Calculated properties

| Formula | Symmetry | System | measured | Method | Result |
|---|---|---|---|---|---|
| trigonal HfSnS₄ | P3m1, No. 156 | +1.5% shear deformation between [11̄00] and [112̄0] | - | rev-vdW-DF2 | theoretical smallest direct gap 1.638 eV |
| Tl7Cu2F11 | Amm2 | - | - | r2SCAN | V/N 18.7 Å³/atom |
| rhombohedral Sn₂SI₂ | R3̄m, No. 166 | - | - | r2SCAN | largest principal effective mass of holes 0.37 mₑ; separation ΔE between the top valence band and the next lower band at the hole band edge 1.78 eV; closest approach in energy of the next band to the lowest conduction band in the vicinity of the CBM 0.71 eV; minimum splitting between the top two valence bands near the VBM 1.64 eV; r2SCAN hole effective mass averaged in the layer plane 0.22 mₑ |
| cubic W | Im3̄m, No. 229 | - | - | PBE | near-Fermi-level density of states (DOS, window half-width ≈ 0.2 eV) 0.457 states/eV per atom; mean Fermi speed 8.229 10⁵ m/s |
| monoclinic UTeO₆ | P2₁/c, No. 14 | - | - | HSE06+D3 | V/N 14.1 Å³/atom |
| CsICl2 | P4/mmm | - | CsICl2 (R-3m): density = 3.86 g/cm³ | r2SCAN+rVV10 | calculated density 3.30 g/cm^3; energy above the lowest-energy combination of other phases 73 meV/atom; cohesive energy 2.53 eV per atom |
| tetragonal LiMnSb | P4/nmm, No. 129 | - | - | r2SCAN+rVV10 | V/N 20.6 Å³/atom |
| rhombohedral K₄BeAs₂ | R3̄m, No. 166 | at the lattice parameters of K₄BeP₂ | - | HSE06@PBE | theoretical smallest direct gap 1.842 eV |
| TaGe2 | P6222 | - | density = 11.392 g/cm³ (CrSi2 type, X-ray density) | PBE | calculated density 11.01 g/cm^3; energy above the lowest-energy combination of other phases -34 meV/atom; cohesive energy 5.42 eV per atom; electronic density of states at the Fermi level N(E_F) 0.41 per eV per atom |
| zircon-type ScPO₄ | I4₁/amd, No. 141 | - | density = 3.7 g/cm³ (tetragonal) | PBE | calculated density 3.58 g/cm^3; energy above the lowest-energy combination of other phases -109 meV/atom; cohesive energy 6.22 eV per atom |
| TiO(OH)2 | Ima2 | - | - | r2SCAN+rVV10 | calculated density 3.16 g/cm^3; energy above the lowest-energy combination of other phases 62 meV/atom; cohesive energy 5.18 eV per atom |
| orthorhombic Tc₂N | Cmcm, No. 63 | - | - | the learned potential PET-MAD, at its own relaxed structure and not DFT's | MLIP-relaxed volume 12.16 Å³/atom; E_f (MLIP energies, MLIP-relaxed geometries) 0.110 eV per atom; machine-learned force field energy above the hull of competing phases at MLFF-optimised geometries 327 meV/atom |
| SrGd2Fe2O7 | I4/mmm | - | - | r2SCAN+U | calculated density 6.77 g/cm^3; energy above the lowest-energy combination of other phases 31 meV/atom |
| CdSnS2 | R3m | sheet, 3 layers | - | r2SCAN+D3(BJ) | energy of cleavage 0.36 J m-2 |
| RePd9 | P-6m2 | - | - | LDA | near-Fermi-level density of states (DOS, window half-width ≈ 0.2 eV) 1.753 states/eV per atom |
| triclinic HgGaF₄ | P1̄, No. 2 | - | - | an optimally tuned hybrid (PBE-based) | tuned short-range exact-exchange mixing parameter 53.1 %; WF spread Ω for the orbital used to tune the hybrid 2.34 Å² |
| KPd3Bi2Te2 | P-3m1 | - | - | r2SCAN+rVV10 | V/N 25.8 Å³/atom |
| Cs2InBi | R3 | - | - | HSE06 | theoretical E_gap 0.38 eV |
| ZrMo5Tc6 | P4/mmm | - | - | r2SCAN | heat of formation -0.03 eV per atom |
| Fe2(PO4)F3 | P21 | - | - | PBE | net spin moment 0.00 μB/atom |
| 2H ε-GaSe | - | - | - | r2SCAN+rVV10 | net spin moment 0.00 μB/atom |
| rock-salt ScSb | Fm3̄m, No. 225 | - | volume = 25.05 Å³/atom (diffraction) | PBEsol | V/N 24.5 Å³/atom |
| trigonal Co₉Cu₅ | P3m1, No. 156 | Fe_Co defect (site 9 of 9), dopant: Fe, 11.1% | - | PBEsol | lattice parameter a 2.468 Å; cell parameter along the c axis 28.56 Å; mean distance between the dopant and its 12 nearest neighbours 2.507 Å; relative change in volume per atom 0.408 % |
| TaWSe4 | P-6m2 | neutral W-on-Se antisite (next to 3 W), 24-atom cell, from the pure elements | - | rev-vdW-DF2 | formation energy E_f 5.04 eV |